Calculated properties

Formula & Symmetry & System & Method & Remark & Result & lab value \\
\hline
amorphous Si–Al–Ca–O (14.8 at.% Si, 14.4 at.% Al, 9.7 at.% Ca and 61 at.% O) & - & - & r2SCAN & a learned potential made the glass & dielectric constant κ (static) 7.197 & - \\
RbTmO$_2$ & R$\bar{3}$m, No. 166 & missing Rb atom (VRb), in the growth environment that most promotes this defect & r2SCAN with HSE06 band edges & further charges may be stable & charge-state 0 formation energy (E$_F$ at the VB maximum) 1.27 eV; charge-state -1 formation energy (E$_F$ at the VB maximum) 2.14 eV & - \\
Ba$_3$CaF$_8$ & I4/mmm, No. 139 & - & r2SCAN & - & stiffness coefficient c$_{11}$ 106 GPa; stiffness coefficient c$_{12}$ 47.2 GPa; stiffness coefficient c$_{13}$ 45.4 GPa; stiffness coefficient c$_{33}$ 106 GPa; stiffness coefficient c$_{44}$ 25.8 GPa; stiffness coefficient c$_{66}$ 25.9 GPa & - \\
Y4AlSeS2 & P2/m & - & r2SCAN & metallic, and in good metals electrons carry most of the heat & Pugh ratio (K/G) 1.64; longitudinal sound velocity 5.44 km s⁻¹; transverse speed of sound 3.16 km s⁻¹; Debye-averaged speed of sound 3.50 km s⁻¹; Debye temperature 365 K; minimum lattice thermal conductivity 0.80 W/m·K & - \\
Zn3BeSe4 & P-43m & Te on Se's site & the study of a defect (r2SCAN, against HSE06's band edges) & - & defect formation energy at mid-gap under the most favorable growth conditions 0.28 eV & - \\
NbV$_2$Ga$_3$ & Cmmm, No. 65 & - & r2SCAN & - & magnetic moment 0.0 μB/atom & - \\
HfZr2TiCu2 & P4mm & - & r2SCAN & metallic, and in good metals electrons carry most of the heat & Pugh ratio (K/G) 2.37; longitudinal sound velocity 4.79 km s⁻¹; transverse speed of sound 2.49 km s⁻¹; Debye-averaged speed of sound 2.79 km s⁻¹; Debye temperature 316 K; minimum lattice thermal conductivity 0.79 W/m·K & - \\
MnAl$_2$ & I4/mmm, No. 139 & double counting: fixed, bands: r2scan, kelvin: 600 & r2SCAN+DMFT at 600 K with a fixed double counting, paramagnetic & - & paramagnetic DMFT band gap 0.0 eV; maximum persistent local magnetic moment along one axis in the paramagnetic state (DMFT) 1.22 μB; largest instantaneous local magnetic moment along one axis from DMFT 2.18 μB & - \\
paraelastic NdP$_5$O$_{14}$ & - & - & r2SCAN shifted to the HSE06 gap & - & refractive index along the a axis at 589 nm 1.60; RI at 589 nm (along b) 1.61; refractive index at 589 nm for light polarized along c 1.63 & NdP5O14 (P21/c): refractive index = 1.62 (single crystal) \\
SrZrN$_2$ & I4$_1$/amd, No. 141 & - & r2SCAN & - & convex hull distance ΔE$_{hull}$ 212 meV atom⁻¹; cohesive energy (E$_{coh}$) 5.62 eV atom⁻¹; mass density 5.82 g cm⁻³ & - \\
UY$_{2}$Na$_{3}$Te$_{6}$ & C2/m & - & HSE06 & - & computed energy band gap 1.4 eV & - \\
CoV$_3$O$_8$ & P1, No. 1 & - & r2SCAN+U & - & average on-site IFC (Co) 198 N/m; average on-site IFC (V) 475 N/m; average on-site IFC (O) 234 N/m & - \\
NiPtSi$_2$ & Pmn2$_1$, No. 31 & - & SCAN & - & electronic DOS in a window of about ±0.2 eV centered on the Fermi energy 0.251 states/eV per atom & - \\
Sr$_2$MgAg$_4$Ge$_3$ & P$\bar{4}$m2, No. 115 & - & r2SCAN & - & imaginary dielectric function ε$_2$ (interband only) at 0.5 eV 75; imaginary dielectric function ε$_2$ (interband only) at 0.75 eV 38; imaginary dielectric function ε$_2$ (interband only) at 1 eV 23; imaginary dielectric function ε$_2$ (interband only) at 1.25 eV 19; imaginary dielectric function ε$_2$ (interband only) at 1.5 eV 15; imaginary dielectric function ε$_2$ (interband only) at 2 eV 11 & - \\
Fe$_6$NiRh$_4$Ga & P2/m, No. 10 & - & r2SCAN & - & largest atomic magnetic moment 3.31 μB; magnetisation μ$_{0M}$ 1.71 T; absolute value of the spin polarization at E$_F$ 54 %; E(lowest non-FM order) − E(FM) 38 meV per magnetic atom & - \\
Ta$_4$Ni$_3$ & P6/mmm, No. 191 & - & PBEsol+DMFT & - & largest screened d-shell local moment in the paramagnetic phase 0.081 μB; instantaneous d-shell moment (maximum over sites) 1.074 μB; quasiparticle mass enhancement factor m*/m$_b$ 1.139 & - \\
Ca$_4$Zr$_3$NbV$_8$O$_{32}$ & I$\bar{4}$2m, No. 121 & - & r2SCAN & - & largest atomic magnetic moment 0.38 μB; magnetisation μ$_{0M}$ 0.00 T; E(lowest non-FM order) − E(FM) -3 meV per magnetic atom & - \\
ZnGa$_4$As$_4$S & R3m, No. 160 & electrons & r2SCAN+SOC & - & 600 K Seebeck coefficient when doped to 1e+18 carriers per cubic centimeter -279 μV K⁻¹; 600 K Seebeck coefficient when doped to 1e+19 carriers per cubic centimeter -140 μV K⁻¹; 600 K Seebeck coefficient when doped to 1e+20 carriers per cubic centimeter -109 μV K⁻¹ & - \\
PdAu$_3$Sn$_6$ & P3m1, No. 156 & (11$\bar{2}$0) surface, film 6.8 angstroms in thickness & PBEsol & - & surface formation energy 0.7 J m-2 & - \\
LiNiSn$_2$ & R3m, No. 160 & - & r2SCAN & - & mass density 6.43 g cm⁻³; decomposition energy ΔE$_d$ (compound minus competing phases) 45 meV atom⁻¹; cohesive energy (E$_{coh}$) 3.39 eV atom⁻¹; density of states at the Fermi level 0.28 per eV per atom & - \\
Pb$_2$ScNbO$_6$ & P2$_1$/c, No. 14 & - & r2SCAN & - & computed minimum direct band gap 2.78 eV; computed band gap in the presence of spin-orbit coupling 2.57 eV & Pb2ScNbO6 (alloy, Pm-3m): band gap = 3.2 eV (optical absorption edge) \\
AuO & C2/c, No. 15 & at T = 300 K & r2SCAN & - & third- to second-order force ratio F$_3$/F$_2$ in percent at classical thermal displacements 15; 4ph percentage of the scattering rate of heat-carrying modes 8; 100 × κ$_C$/(κ$_P$ + κ$_C$) 1 & - \\
Bi2STe2 & Cm & - & r2SCAN+D3(BJ) & - & average distance from the Bi site to its first coordination shell 2.942 Å & - \\
amorphous Co79Hf15Mo6 & - & - & r2SCAN & a learned potential made the glass & ρ 10.396 g cm⁻³; ΔE$_{form}$ 0.005 eV atom⁻¹ & - \\
GdGaO$_3$ & Pm$\bar{3}$m, No. 221 & - & BLYP+U+SOC & - & magnetic moment 1.4 μB/atom & - \\
Sr5(AsO4)3F & P63/m & - & r2SCAN & - & ε(0) 10 & - \\
HfS & I4$_1$md, No. 109 & -2% (001) biaxial strain & PBEsol & - & min. optical phonon freq. at Γ (imag. as negative) 130.0 cm-1 & - \\
Mg30CdZnO32 & P4/mmm & - & r2SCAN & - & volume 9 Å^3/atom & - \\
YTi2Pt9 & P4/mmm & - & r2SCAN & metallic, and in good metals electrons carry most of the heat & Pugh ratio (K/G) 2.28; longitudinal sound velocity 4.61 km s⁻¹; transverse speed of sound 2.43 km s⁻¹; Debye-averaged speed of sound 2.71 km s⁻¹; Debye temperature 322 K; minimum lattice thermal conductivity 0.84 W/m·K & - \\
GeVO4 & Cmmm & - & PBEsol+U & - & strongest IR peak position 399 cm-1; intensity of the strongest IR band 2927 km/mol; total integrated IR intensity 8858 km/mol; ω$_{LO}$,max 793 cm-1 & - \\
Zr$_5$MnSb$_2$ & I4/mcm, No. 140 & - & r2SCAN & - & ΔH$_f$ -0.6 eV atom⁻¹ & - \\
Ba$_2$OTe & P4/nmm, No. 129 & substitutional F on the Te site (FTe) & HSE06 & - & (+1/0) donor level above the valence band 2.56 eV; donor ionization energy (+1/0) 0.05 eV & - \\